Simulation summary

Formula; Space group; Case; Functional; Remark; Result; lab value
La-Rh-Al compound La2Rh3Al9; Cmcm, no. 63; -; r2SCAN meta-GGA; -; "occupation n_3p per Al atom 2.1; occupied Al 3p band center relative to the Fermi level -3.27 eV"; -
erbium chromium oxide ErCrO4; I4122, no. 98; -; r2SCAN+U; -; "11 component of the elastic stiffness tensor in Voigt notation 248 GPa; 12 component of the elastic stiffness tensor in Voigt notation 70.2 GPa; 13 component of the elastic stiffness tensor in Voigt notation 96.1 GPa; 33 component of the elastic stiffness tensor in Voigt notation 334 GPa; 44 component of the elastic stiffness tensor in Voigt notation 54.3 GPa; 66 component of the elastic stiffness tensor in Voigt notation 19.9 GPa"; -
cesium plutonium chloride Cs4PuCl6; Cmce, no. 64; -; r2SCAN+U; -; spontaneous magnetization 0.16 T; -
Se4 Ta1 Te2 Zr2; C2/m, no. 12; -; rVV10; -; formation enthalpy -0.92 eV atom⁻¹; -
Hf-Cr-Ga compound Hf3Cr2Ga6; Pmmn, no. 59; -; r2SCAN meta-GGA; -; B0 112 GPa; -
Zn2V3O8; P63mc; -; r2SCAN+U; -; "Curie temperature 62 K; TMF 128 K; TCW 128 K; bandwidth of the spin-wave dispersion 98 meV; spin-wave stiffness 73 meV Å²; exchange stiffness 0.64 pJ/m"; -
ordered GaSe0.5S0.5; P321, no. 150; -; optB86b-vdW; -; "interlayer slip barrier per unit area 0.33 meV/Å²; barrier height for layer gliding (at the higher-barrier gap where there are two) 0.41 meV/Å²"; -
Fe-Rh-Al compound Fe3Rh4Al; Pmmm, no. 47; -; r2SCAN meta-GGA; -; average interband contribution to Im(ε) in the 800–2500 nm range 24; -
Y-Ag-Zn compound YAg5Zn7; Imm2, no. 44; -; r2SCAN meta-GGA; -; maximum ρλ over the transport axes 16.9 ×10⁻¹⁶ Ω m²; -
La-Ni-Au-Al compound LaNiAuAl5; Imm2, no. 44; -; r2SCAN meta-GGA; -; "reflectance (λ = 450 nm) 59 %; reflectance (λ = 550 nm) 61 %; reflectance (λ = 633 nm) 58 %; reflectance (λ = 650 nm) 58 %"; -
Ag7 N1 O11; Fmm2, no. 42; -; r2SCAN meta-GGA; -; formation enthalpy -0.18 eV atom⁻¹; -
yttrium copper arsenide Y2Cu4As5; I4/mmm, no. 139; ε_[110] = +1.6%, uniaxial; PET-MAD-S 1.6 (machine-learned potential); -; "E_strained − E_unstrained 1.482 meV atom⁻¹; applied uniaxial stress (σ > 0 for tension) 1.611 GPa"; -
rubidium lanthanum sulfide RbLaS2; R-3m, no. 166; -; r2SCAN+rVV10; -; "per-axis rms displacement of Rb atoms from equilibrium at 298 K 0.129 Å; per-axis rms displacement of La atoms from equilibrium at 298 K 0.091 Å; per-axis rms displacement of S atoms from equilibrium at 298 K 0.102 Å"; -
BaEr2CuO5; Pnma; -; r2SCANh; -; "unit-cell edge length a 12.030 Å; cell length b 5.604 Å; lattice parameter c 7.064 Å"; a = 12.12, b = 5.613, c = 7.093 Å (diffraction, on the paper's own axes)
ordered Rb1.25K0.75S; Pm, no. 6; -; PET-MAD-S 1.6 (machine-learned potential); -; formation enthalpy -1.25 eV atom⁻¹; -
O2 S1; Aea2, no. 41; -; HSE06+BSE; -; "exciton binding energy (lowest direct state) 3.492 eV; spectral position of the lowest-energy bright exciton 1.448 eV"; -
Br4 Cs1 Ge1 Rb1; I4mm, no. 107; -; r2SCAN+rVV10; -; volume 36.8 A^3/atom; -
francium osmium chloride Fr2OsCl6; Fm-3m, no. 225; -; r2SCAN+rVV10; -; "DOS effective mass md* of the conduction band 10 m_e; 300 K effective density of conduction-band states NC 8.3e+20 cm^-3; energy separation to the next conduction band of the same spin 0.00 eV; energy distance to the bottom of the conduction band of opposite spin 1.57 eV; effective hole mass 13 m_e; density-of-states mass md* for holes 12 m_e"; -
Ag2 Au1 Ca3 Pt3 Sr3; C2, no. 5; (100) plane strained biaxially by -1.2%; DFT (PBEsol); without LO-TO splitting; highest Γ-point phonon frequency 191 cm⁻¹; -
As2 Fe1 O8 Sr1; C2/m, no. 12; -; r2SCAN+U; -; electron band mass 13.00 m_e; -
ThSi2-type GdSi2; -; -; r2SCAN meta-GGA; -; "reflectance (λ = 450 nm) 53 %; reflectance (λ = 550 nm) 57 %; reflectance (λ = 633 nm) 64 %; reflectance (λ = 650 nm) 65 %"; -
Sc-Pt-Zn compound ScPt2Zn; Pmmn, no. 59; -; r2SCAN meta-GGA; -; "Fermi-level DOS projected onto Sc 3d orbitals (per eV per Sc atom) 0.56; Fermi-level DOS projected onto Pt 5d orbitals (per eV per Pt atom) 0.15; Fermi-level DOS projected onto Zn 3d orbitals (per eV per Zn atom) 0.007"; -
calcium iron iridium silicide CaFeIrSi2; I-4m2, no. 119; double counting: fixed, bands: r2scan, kelvin: 600; r2SCAN+DMFT at 600 K with a fixed double counting; -; DMFT magnetic-ion character of the band-edge states (lesser of the two edge values, 0 if there is no gap or a broad band defines it) 0.00 %; -
Ga1 Ge1 N2 V4; P-6m2, no. 187; -; r2SCAN meta-GGA; -; "CIELAB lightness L* 75; CIE a* -1; CIELAB yellow-blue coordinate b* 1; CIELAB chroma 1"; -
zinc molybdenum oxide Zn3Mo2O9; P21/m, no. 11; native oxygen interstitial (O_i), at the chemical potential limit most favorable to the defect; r2SCAN with HSE06 band edges; -; formation energy ΔEf with the Fermi level at the center of the bandgap 2.36 eV; -
indium gallium antimonide InGa2Sb3; Cc, no. 9; -; r2SCAN+rVV10; -; "occupation n_5s per In atom 1.1; band center ε_5s − E_VBM of occupied In states -6.02 eV; occupation n_5p per In atom 1.9; occupation n_4s per Ga atom 1.2; band center ε_4s − E_VBM of occupied Ga states -7.01 eV; occupation n_4p per Ga atom 2.0"; -
BaGdAuS3; Cmcm; -; HSE06 hybrid DFT; -; calculated band gap 2.46 eV; -
cadmium phosphide CdP2; Pna21, no. 33; T/K = 600; r2SCAN meta-GGA; -; "frequency at which the normalised accumulated lattice thermal conductivity reaches 50% 31 cm⁻¹; frequency at which the normalised accumulated lattice thermal conductivity reaches 90% 63 cm⁻¹"; -
Ac1 Na9 S12 Si4; C2, no. 5; -; r2SCAN meta-GGA; -; "zz component of the Ac electric-field-gradient tensor in its principal axis system -9.37 ×10²¹ V/m²; η of the EFG at Ac 0.22"; -
Nb2CAs MAX phase; -; -; r2SCAN meta-GGA; -; "zz component of the Nb electric-field-gradient tensor in its principal axis system 1.39 ×10²¹ V/m²; η of the EFG at Nb 0.00; magnitude of the Nb quadrupole coupling constant 10.8 MHz; highest zero-field quadrupole resonance frequency of the Nb nuclei 1.79 MHz; zz component of the C electric-field-gradient tensor in its principal axis system 0.26 ×10²¹ V/m²; η of the EFG at C 0.00"; -
Mn-Rh-Pd-Sn compound MnRhPdSn; I-4m2, no. 119; -; r2SCAN meta-GGA; -; "Bader volume averaged over Mn sites 11.2 Å^3; Bader volume averaged over Rh sites 18.3 Å^3; Bader volume averaged over Pd sites 17.4 Å^3; Bader volume averaged over Sn sites 16.3 Å^3"; -
cadmium manganese telluride Cd2MnTe3; P3m1, no. 156; -; r2SCAN+rVV10; -; "effective mass of holes in the a–b plane 0.52 m_e; hole mass parallel to the c-axis 1.5 m_e"; -